Simulation summary

monoclinic Hg3Te2IBr in No. 12 was studied in r2SCAN+rVV10 shifted to the HSE06 gap, where its refractive index at long wavelengths equals 2.72, its electronic permittivity equals 7.39, its refractive index at 589 nm equals 3.06, its birefringence at long wavelengths equals 0.079, its birefringence at 589 nm equals 0.167 and its onset of direct absorption at 1 per μm equals 2.47 eV.
triclinic RbFeP3O9 in No. 1 was studied in r2SCAN+U shifted to the HSE06 gap, where its refractive index at long wavelengths equals 1.54, its electronic permittivity equals 2.36, its refractive index at 589 nm equals 1.55, its birefringence at long wavelengths equals 0.017, its birefringence at 589 nm equals 0.018 and its Abbe number equals 66.
Within r2SCAN shifted to the HSE06 gap, trigonal Cs2RhAgH6 in No. 164 is found to have a refractive index at long wavelengths of 1.93, an electronic permittivity of 3.73, a refractive index at 589 nm of 2.01, a birefringence at long wavelengths of 0.204, a birefringence at 589 nm of 0.273 and a Abbe number of 15.
C15H13ClN2S in P-1 was studied in r2SCAN+rVV10 shifted to the HSE06 gap, where its refractive index at long wavelengths equals 1.87, its electronic permittivity equals 3.50, its refractive index at 589 nm equals 1.95, its birefringence at long wavelengths equals 0.519, its birefringence at 589 nm equals 0.626 and its Abbe number equals 14.
Within r2SCAN+rVV10 shifted to the HSE06 gap, tetragonal RbLi2CuSe2 in No. 139 is found to have a refractive index at long wavelengths of 2.03, an electronic permittivity of 4.14, a refractive index at 589 nm of 2.12, a birefringence at long wavelengths of 0.207, a birefringence at 589 nm of 0.246 and a Abbe number of 17.
orthorhombic Ba2PuO3N in No. 71 was studied in r2SCAN shifted to the HSE06 gap, where its refractive index at long wavelengths equals 2.21, its electronic permittivity equals 4.89, its refractive index at 589 nm equals 2.30, its birefringence at long wavelengths equals 0.427, its birefringence at 589 nm equals 0.511 and its Abbe number equals 17.
CsRbPtSe2 in Imm2 was studied in r2SCAN+rVV10 shifted to the HSE06 gap, where its refractive index at long wavelengths equals 2.37, its electronic permittivity equals 5.61, its refractive index at 589 nm equals 2.56, its birefringence at long wavelengths equals 0.598, its birefringence at 589 nm equals 0.810 and its onset of direct absorption at 1 per μm equals 2.72 eV.
tetragonal Mg3GeTe4 in No. 121 was studied in r2SCAN+rVV10 shifted to the HSE06 gap, where its refractive index at long wavelengths equals 2.59, its electronic permittivity equals 6.73, its refractive index at 589 nm equals 3.15, its birefringence at long wavelengths equals 0.044, its birefringence at 589 nm equals 0.221 and its onset of direct absorption at 1 per μm equals 2.22 eV.
Within r2SCAN shifted to the HSE06 gap, rhombohedral dysprosium oxyfluoride is found to have a refractive index at long wavelengths of 1.78, an electronic permittivity of 3.16, a refractive index at 589 nm of 1.80, a birefringence at long wavelengths of 0.025, a birefringence at 589 nm of 0.027 and a Abbe number of 62.
Within r2SCAN+rVV10 shifted to the HSE06 gap, tetragonal Ca5Bi3F in No. 140 is found to have a refractive index at long wavelengths of 3.44, an electronic permittivity of 11.9, a refractive index at 589 nm of 4.00, a birefringence at long wavelengths of 0.245, a birefringence at 589 nm of 0.065 and an onset of direct absorption at 1 per μm of 0.80 eV.
Within r2SCAN+rVV10 shifted to the HSE06 gap, C6H8N2O2S2 in P21/c is found to have a refractive index at long wavelengths of 1.80, an electronic permittivity of 3.23, a refractive index at 589 nm of 1.84, a birefringence at long wavelengths of 0.201, a birefringence at 589 nm of 0.243 and a Abbe number of 22.
rhombohedral PbHgS2 in No. 166 was studied in r2SCAN+rVV10 shifted to the HSE06 gap, where its refractive index at long wavelengths equals 2.55, its electronic permittivity equals 6.52, its refractive index at 589 nm equals 2.83, its birefringence at long wavelengths equals 0.497, its birefringence at 589 nm equals 0.629 and its onset of direct absorption at 1 per μm equals 2.72 eV.
monoclinic Y2Br2F in No. 12 was studied in r2SCAN+rVV10 shifted to the HSE06 gap, where its refractive index at long wavelengths equals 2.74, its electronic permittivity equals 7.53, its refractive index at 589 nm equals 2.00, its birefringence at long wavelengths equals 0.287, its birefringence at 589 nm equals 0.973 and its onset of direct absorption at 1 per μm equals 1.20 eV.
Within r2SCAN+rVV10 shifted to the HSE06 gap, monoclinic Cs2Sr3Cl8 in No. 12 is found to have a refractive index at long wavelengths of 1.55, an electronic permittivity of 2.41, a refractive index at 589 nm of 1.57, a birefringence at long wavelengths of 0.007, a birefringence at 589 nm of 0.007 and a Abbe number of 48.
Within r2SCAN shifted to the HSE06 gap, monoclinic Zr3O3N2 in No. 8 is found to have a refractive index at long wavelengths of 2.25, an electronic permittivity of 5.07, a refractive index at 589 nm of 2.33, a birefringence at long wavelengths of 0.051, a birefringence at 589 nm of 0.062 and a Abbe number of 23.
Within r2SCAN+rVV10 shifted to the HSE06 gap, orthorhombic CsBaAs in No. 62 is found to have a refractive index at long wavelengths of 2.60, an electronic permittivity of 6.76, a refractive index at 589 nm of 3.17, a birefringence at long wavelengths of 0.071, a birefringence at 589 nm of 0.252 and an onset of direct absorption at 1 per μm of 2.16 eV.
BiCu3Cr4O12 in Im-3 was studied in r2SCAN+U shifted to the HSE06 gap, where its refractive index at long wavelengths equals 3.10, its electronic permittivity equals 9.63, its refractive index at 589 nm equals 3.64, its onset of direct absorption at 1 per μm equals 1.76 eV, its computed onset above band gap equals 0.17 eV and its onset of direct absorption at 10 per μm equals 1.81 eV.
Within r2SCAN shifted to the HSE06 gap, Y2PaMoO8 in Cmmm is found to have a refractive index at long wavelengths of 2.10, an electronic permittivity of 4.43, a refractive index at 589 nm of 2.18, a birefringence at long wavelengths of 0.208, a birefringence at 589 nm of 0.214 and an onset of direct absorption at 1 per μm of 2.84 eV.
orthorhombic SrAg2SnSe4 in No. 23 was studied in r2SCAN+rVV10 shifted to the HSE06 gap, where its refractive index at long wavelengths equals 2.73, its electronic permittivity equals 7.45, its refractive index at 589 nm equals 3.13, its birefringence at long wavelengths equals 0.280, its birefringence at 589 nm equals 0.462 and its onset of direct absorption at 1 per μm equals 1.76 eV.
Within r2SCAN shifted to the HSE06 gap, trigonal LaRuSbO6 in No. 149 is found to have a refractive index at long wavelengths of 2.23, an electronic permittivity of 4.95, a refractive index at 589 nm of 2.25, a birefringence at long wavelengths of 0.299, a birefringence at 589 nm of 0.285 and an onset of direct absorption at 1 per μm of 1.81 eV.
Within r2SCAN shifted to the HSE06 gap, LiNd2HO3 in Immm is found to have a refractive index at long wavelengths of 2.15, an electronic permittivity of 4.61, a refractive index at 589 nm of 2.20, a birefringence at long wavelengths of 0.111, a birefringence at 589 nm of 0.123 and a Abbe number of 30.
Within r2SCAN+rVV10 shifted to the HSE06 gap, triclinic S2BrCl in No. 1 is found to have a refractive index at long wavelengths of 2.10, an electronic permittivity of 4.43, a refractive index at 589 nm of 2.25, a birefringence at long wavelengths of 0.440, a birefringence at 589 nm of 0.563 and a Abbe number of 8.6.
triclinic C7H13FeNO9 in No. 2 was studied in r2SCAN+U+rVV10 shifted to the HSE06 gap, where its refractive index at long wavelengths equals 1.76, its electronic permittivity equals 3.09, its refractive index at 589 nm equals 1.82, its birefringence at long wavelengths equals 0.381, its birefringence at 589 nm equals 0.767 and its onset of direct absorption at 1 per μm equals 1.91 eV.
monoclinic MoTe3 in No. 14 was studied in r2SCAN+rVV10 shifted to the HSE06 gap, where its refractive index at long wavelengths equals 4.63, its electronic permittivity equals 21.4, its refractive index at 589 nm equals 4.24, its birefringence at long wavelengths equals 1.674, its birefringence at 589 nm equals 1.129 and its onset of direct absorption at 1 per μm equals 0.51 eV.
Within r2SCAN shifted to the HSE06 gap, YF3 in P63/mmc is found to have a refractive index at long wavelengths of 1.59, an electronic permittivity of 2.53, a refractive index at 589 nm of 1.60, a birefringence at long wavelengths of 0.004, a birefringence at 589 nm of 0.004 and a Abbe number of 96. When YF3 (Pnma) is measured, the refractive index is 1.46 (at 2500 nm) and the electronic permittivity is 2.453 (along c, 295 K, polarized infrared reflectance).
orthorhombic ZrSnSe3S in No. 31 was studied in r2SCAN+rVV10 shifted to the HSE06 gap, where its refractive index at long wavelengths equals 3.14, its electronic permittivity equals 9.84, its refractive index at 589 nm equals 3.74, its birefringence at long wavelengths equals 0.487, its birefringence at 589 nm equals 1.444 and its onset of direct absorption at 1 per μm equals 1.12 eV.
Within r2SCAN+rVV10 shifted to the HSE06 gap, orthorhombic BaEr2Te4 in No. 62 is found to have a refractive index at long wavelengths of 2.75, an electronic permittivity of 7.58, a refractive index at 589 nm of 3.16, a birefringence at long wavelengths of 0.062, a birefringence at 589 nm of 0.153 and an onset of direct absorption at 1 per μm of 2.15 eV.
Within r2SCAN+U shifted to the HSE06 gap, tetragonal MgGaVO4 in No. 91 is found to have a refractive index at long wavelengths of 1.92, an electronic permittivity of 3.67, a refractive index at 589 nm of 1.95, a birefringence at long wavelengths of 0.064, a birefringence at 589 nm of 0.073 and a Abbe number of 32.
cubic LiCaIrH6 in No. 216 was studied in r2SCAN shifted to the HSE06 gap, where its refractive index at long wavelengths equals 1.99, its electronic permittivity equals 3.97, its refractive index at 589 nm equals 2.04, its Abbe number equals 33, its onset of direct absorption at 1 per μm equals 5.42 eV and its computed onset above band gap equals 0.65 eV.
trigonal AsTeBr in No. 156 was studied in r2SCAN+rVV10 shifted to the HSE06 gap, where its refractive index at long wavelengths equals 3.64, its electronic permittivity equals 13.3, its refractive index at 589 nm equals 4.76, its birefringence at long wavelengths equals 0.409, its birefringence at 589 nm equals 1.292 and its onset of direct absorption at 1 per μm equals 1.56 eV.
monoclinic ZrTeSe4 in No. 10 was studied in r2SCAN+rVV10 shifted to the HSE06 gap, where its refractive index at long wavelengths equals 3.89, its electronic permittivity equals 15.1, its refractive index at 589 nm equals 4.61, its birefringence at long wavelengths equals 1.132, its birefringence at 589 nm equals 1.981 and its onset of direct absorption at 1 per μm equals 1.27 eV.
monoclinic NaGa(SO4)2 in No. 12 was studied in r2SCAN shifted to the HSE06 gap, where its refractive index at long wavelengths equals 1.61, its electronic permittivity equals 2.58, its refractive index at 589 nm equals 1.62, its birefringence at long wavelengths equals 0.024, its birefringence at 589 nm equals 0.026 and its Abbe number equals 78.